Calculated properties

When rhombohedral Ni3IrTi4 (space group R-3m) is calculated with r2SCAN+rVV10, the formation energy from the elements is -0.52 eV per atom.
When TiTaSb (space group I4/mmm) is calculated with r2SCAN+SOC, the formation energy from the elements is -0.39 eV per atom.
When Zn5OSe4 (space group I-4m2) is calculated with DFT-r2SCAN, the V/N is 20.0 Å³ per atom.
When cubic CrCu3Se4 (space group P-43m) is calculated with DFT-r2SCAN, the Cu magnetic moment is -0.12 μB, the Cr magnetic moment is 1.76 μB and the Se magnetic moment is -0.09 μB.
When triclinic C25H25BrO5 (space group P1) is calculated with r2SCAN+rVV10, the valence-band separation Ev1 − Ev2 is 0.06 eV.
We ran r2SCAN + SOC on triclinic C6H2Cl3NO2 (space group P-1) and found that its valence-band spin-splitting energy is 0.00 meV, its valence-band spin-splitting coefficient α is 0.00 eV Å, its conduction band spin-splitting energy is 0.00 meV and its spin-splitting strength α in the conduction band is 0.00 eV Å.
When Zn3V2O8 (space group Cmce) is calculated with DFT-HSE06, the calculated lowest direct bandgap is 4.41 eV. As measured, it has a band gap of 2.96 eV (powder, UV-vis absorption edge with integrating sphere).
We ran HSE06+BSE on orthorhombic MgHF (space group Cmmm) and found that its binding energy Eb of the lowest-energy direct exciton is 0.839 eV and its index of refraction at 589 nm (excitons included) is 1.712.
We ran DFT-PBEsol on orthorhombic Mo2Ti (space group Cmme) and found that its calculated bandgap energy is 0.00 eV.
We ran HSE06 + SOC on electron transport in monoclinic BiSrF5 (space group C2/c) and found that its S at carrier concentration 1e+18 cm⁻³ and T = 900 K is -797 μV K⁻¹, its S at carrier concentration 1e+19 cm⁻³ and T = 900 K is -599 μV K⁻¹, its S at carrier concentration 1e+20 cm⁻³ and T = 900 K is -401 μV K⁻¹ and its S at carrier concentration 1e+21 cm⁻³ and T = 900 K is -205 μV K⁻¹.
We ran DFT-HSE06 on triclinic TlMnS2O8 (space group P-1) and found that its maximum absolute local magnetic moment on Mn (atomic-sphere integration) is 3.38 μB.
When orthorhombic PdRb2Te2 (space group Immm) is calculated with r2SCAN+rVV10, the effective electron mass in the a direction is 0.31 m_0, the b-axis electron effective mass is 0.39 m_0 and the electron effective mass along the c axis is 7.4 m_0.
We ran DFT-r2SCAN on rhombohedral Au15Pd2Sr2 (space group R-3m) and found that its net magnetization is 0.00 Bohr magnetons per atom.
We ran DFT-r2SCAN on monoclinic Cs3VO8C (space group Cm) and found that its maximum energy harvesting figure of merit is 0.81 GPa.
When ZnNbO3F (space group C2/m) is calculated with DFT-r2SCAN, the elastic shear modulus is 31.6 GPa, the Young modulus is 87.9 GPa, the Poisson's ratio (μ) is 0.39, the ρ is 4.66 g/cm^3, the K is 134 GPa and the AU is 3.8.
We ran TASK on tetragonal Hg2SSe(110) (space group I-42d) (12.7 Å slab) and found that its surface electron affinity is 4.61 eV.
When AgMgRuF6 (space group P-31c) is calculated with r2SCAN and HSE06, the electronic contribution to the dielectric constant is 2.40, the ionic dielectric constant is 2.77, the RI is 1.55, the refractive index anisotropy (Δn) is 0.042, the normal-incidence reflectance below the band gap is 0.047 and the electronic dipole polarizability is 9.61 Å³ per formula unit.
When MgTi2Rh3 (space group P4/mmm) is calculated with DFT-r2SCAN, the Ti 3d orbital occupancy per atom is 2.7, the occupied Ti 3d band center relative to the Fermi level is -3.13 eV, the Rh 4d orbital occupancy per atom is 8.4 and the occupied Rh 4d band center relative to the Fermi level is -3.43 eV.
We ran HSE06 + SOC on the Zn0.6875Cd0.3125S0.8125Se0.1875/HgxMg1−xS (x = 0.3125) interface, coherently strained to (110)-oriented ZnSe and found that its conduction band offset (second layer relative to the first layer) is -0.168 eV, its valence band offset (first layer relative to the second layer) is 0.296 eV, its calculated band gap of the first layer is 2.461 eV and its calculated band gap of the second layer is 2.589 eV.
We ran hybrid HSE06, at 300 K with vibrations on anti-Th3P4-type Bi3La4 and found that its HSE06 equilibrium volume at room temperature with phonon contributions is 34.85 Å³ per atom.
When monoclinic CrCuBaSe3 (space group P2_1/m) is calculated with DFT-r2SCAN, the C46 is -1.0 GPa.
When F_Se in hexagonal MoWSe4 (space group P-6m2) (2g (0, 0, 0.37)) is calculated with r2SCAN+rVV10 with HSE06 band edges, the charge-state transition level (+/0) referenced to the VBM is 0.58 eV, the charge-state transition level (+/0) under the CBM is 0.84 eV, the charge-state transition level (0/-) referenced to the VBM is 1.40 eV and the charge-state transition level (0/-) under the CBM is 0.02 eV.
We ran r2SCAN+rVV10 on monoclinic C10H12AgAsF6N4 (space group C2/c) and found that its As 4p orbital occupancy per atom is 0.9, its occupied As 4p band center relative to the valence band maximum is -8.36 eV, its N 2p orbital occupancy per atom is 3.9, its occupied N 2p band center relative to the valence band maximum is -5.37 eV, its H 1s orbital occupancy per atom is 0.6 and its occupied H 1s band center relative to the valence band maximum is -6.68 eV.
We ran DFT-r2SCAN on monoclinic Hg5Cs2 (space group C2/m) and found that its minimum Hg–Hg interatomic distance is 3.06 Å and its minimum cesium–mercury bond distance d_min is 3.72 Å.